MS-PBEl predicts that BaAgAl2 in R-3m (at the lattice parameters of BaAgZn2) has a density of states within about 0.2 eV of the Fermi level of 0.810 states/eV per atom and a mean Fermi velocity of 3.876 10⁵ m/s.

r2SCAN+rVV10 shifted to the HSE06 gap gives GeAsP in C2 a refractive index at 589 nm (at 21° from c) of 3.36, a refractive index at 589 nm (along b) of 3.37 and a refractive index at 589 nm (at 41° from a) of 3.68.

r2SCAN with spin–orbit coupling gives CuZn2GaTe4 in I-42m (remark: The undoped crystal's own electrons and holes change the coefficient by 10 μV/K or more up to 10¹⁸ per cm³ at 900 K, and the second set's often at heavier doping and lower temperature too. Those values hang on the gap, and on giving electrons and holes the same relaxation time. r2SCAN usually makes a gap too narrow. HSE06 gives these bands a gap of 1.54 eV) a undoped Seebeck coefficient with scattering by density of states (600 K) of -460 μV/K and a undoped Seebeck coefficient with scattering by density of states (900 K) of -265 μV/K.

r2SCAN meta-GGA gives Y3Co2B2N3 in I4/mmm an absorption of a small sphere in water (400 to 700 nm) of 17 μm²/μm³ and an absorption of a small sphere in water (700 to 1350 nm) of 7.1 μm²/μm³.

r2SCAN meta-GGA predicts that Ti6BSb2 in P-62m has an elastic constant (C11) of 246 GPa, an elastic constant (C12) of 86.7 GPa, an elastic constant (C13) of 85.3 GPa, an elastic constant (C33) of 187 GPa and an elastic constant (C44) of 91.3 GPa.

HSE06 hybrid DFT predicts that Pb3MnBr6Cl2 in C2/m has a sizes of the largest moments within atomic spheres (Mn) of 4.57 μB.

r2SCAN+rVV10 shifted to the HSE06 gap gives Rb2MgBr3Cl in Immm a refractive index at long wavelengths of 1.69, an electronic permittivity of 2.87, a refractive index at 589 nm of 1.72, a birefringence at long wavelengths of 0.020, a birefringence at 589 nm of 0.022 and a Abbe number of 39.

HSEsol predicts that rocksaline MgMoN2 has a volume of 9 Å³ per atom. Experiment gives MgMoN2 (P63/mmc) a volume of 9.68 Å³/atom (298 K, diffraction).

HSE06 hybrid DFT gives the H_{i}-H_{i} associate in diamond cubic Si (remark: shallow levels aren't counted) an only stable charge of 0 e.

r2SCAN+U gives NaEuCu2F8 in I422 a magnetic moment of 0.7 μB per atom.

r2SCAN meta-GGA gives EuHg5 in Cmmm a sizes of spin moments (with spin-orbit coupling, Eu) of 6.84 μB.

r2SCAN meta-GGA gives Pr2Cd6O8(O2) in C2/m a density of 6.72 g/cm³ and an energy above competing phases of 48 meV/atom.

r2SCAN meta-GGA predicts that Na2BiCrSe4 in P2/m has a band centre from the valence band top (filled shells, Se 4p) of -2.39 eV.

r2SCAN+rVV10 gives C16H12NiO12 in P-1 an electrons per atom (filled shells, O 2p) of 4.7 and a band centre from the valence band top (filled shells, O 2p) of -4.47 eV.

a hybrid's calculation of manganese's light (HSE06 ΔSCF on r2SCAN+U's structure, scaled to measurement) predicts that BaCa2O3 in P-3m1 has an energy of Mn²⁺'s emission of 1.87 eV.

r2SCAN+U gives 4H-BaCrO3 in P63/mmc a formation energy of -2.6 eV per atom.

DFT (PBEsol) gives HgInPSe in R3m (remark: without LO-TO splitting) a highest zone-center phonon of 300 cm⁻¹.

r2SCAN meta-GGA gives Co2AuSi4 in R-3m a wavelength (dip in reflectance) of 490 nm and a reflectance (dip in reflectance) of 36 %.

r2SCAN meta-GGA gives Rb2CaTa2O7 in I4/mmm a formation energy of -2.9 eV per atom.

r2SCAN meta-GGA gives BaAuIn2Ga in Imm2 a bulk modulus of 54 GPa.

HSE06 with spin–orbit coupling predicts that holes in Ba2OTe in P4/nmm has a highest power factor over relaxation time (300 K) of 11 ×10¹⁰ W/(m K² s), a highest power factor over relaxation time (600 K) of 28 ×10¹⁰ W/(m K² s) and a highest power factor over relaxation time (900 K) of 43 ×10¹⁰ W/(m K² s).

DFT-LDA gives MnP-type WP in Pnma a density of states within about 0.2 eV of the Fermi level of 0.411 states/eV per atom.

HSE06 hybrid DFT predicts that BaCuO2 in Cmcm has an electronic permittivity of 4.34, a refractive index of 2.08, a birefringence of 0.464, a reflectance below the gap of 0.124 and an electronic polarisability of 8.29 Å³ per formula unit.

r2SCAN with spin–orbit coupling predicts that Ba2Ca2BiSbO in I4mm (remark: The undoped crystal's own electrons and holes change the coefficient by 10 μV/K or more up to 10¹⁹ per cm³ at 600 K and up to 10¹⁹ at 900 K, and the second set's often at heavier doping and lower temperature too. Those values hang on the gap, and on giving electrons and holes the same relaxation time. r2SCAN usually makes a gap too narrow. HSE06 gives these bands a gap of 0.39 eV) has a undoped Seebeck coefficient (600 K) of -5 μV/K and a undoped Seebeck coefficient (900 K) of -8 μV/K.

r2SCAN meta-GGA gives Ag2VO3F in P21/c an electrons per atom (filled shells, Ag 4d) of 9.9, a band centre from the valence band top (filled shells, Ag 4d) of -1.70 eV, an electrons per atom (filled shells, V 3d) of 2.9, a band centre from the valence band top (filled shells, V 3d) of -4.24 eV, an electrons per atom (filled shells, O 2p) of 4.8 and a band centre from the valence band top (filled shells, O 2p) of -3.62 eV.

MACE-MPA-0 (machine-learned potential) gives Be2CdZnS4 in P3m1 a bulk modulus of 71 GPa.

HSE06 with spin–orbit coupling gives In0.5Ga0.5P/In0.375Al0.3125Ga0.3125P on GaAs(001) an electron barrier from the first layer into the second of -0.00325 eV, a hole barrier from the first layer into the second of 0.160 eV, a theoretical first layer's gap of 1.94 eV and a theoretical second layer's gap of 2.10 eV.

r2SCAN meta-GGA gives the N 1s core level of In3AlN4 in Cm (reference: TiN, in space group 225) a binding energy from the valence band top of 395.24 eV, a binding energy shift of -1.93 eV, an initial state part of the shift of -2.40 eV and a screening part of the shift of 0.47 eV.

r2SCAN+rVV10 predicts that Rb12NpO7 in R-3 has a states at the Fermi level per eV per atom of its element (Np 6d) of 0.002, a states at the Fermi level per eV per atom of its element (Np 5f) of 0.019 and a states at the Fermi level per eV per atom of its element (O 2p) of 0.010.

HSE06 hybrid DFT gives V_{Sc} in ScInSe2 in R3m a transition level above valence band (0/-1) of 0.00 eV, a transition level below conduction band (0/-1) of 0.40 eV, a transition level above valence band (-1/-2) of 0.00 eV, a transition level below conduction band (-1/-2) of 0.40 eV, a transition level above valence band (-2/-3) of 0.02 eV and a transition level below conduction band (-2/-3) of 0.38 eV.

HSE06 hybrid DFT gives YNiB2 in Amm2 (+0.75% strain applied along the [100] axis) a theoretical band gap of 0.0 eV.

DFT (PBEsol) predicts that Rb4HIBr2 in P2/m has a lowest optical phonon at the zone centre (negative if imaginary) of 17.58 cm⁻¹, a mean electronic relative permittivity of 2.732 and a long-wavelength refractive index (mean over directions) of 1.653.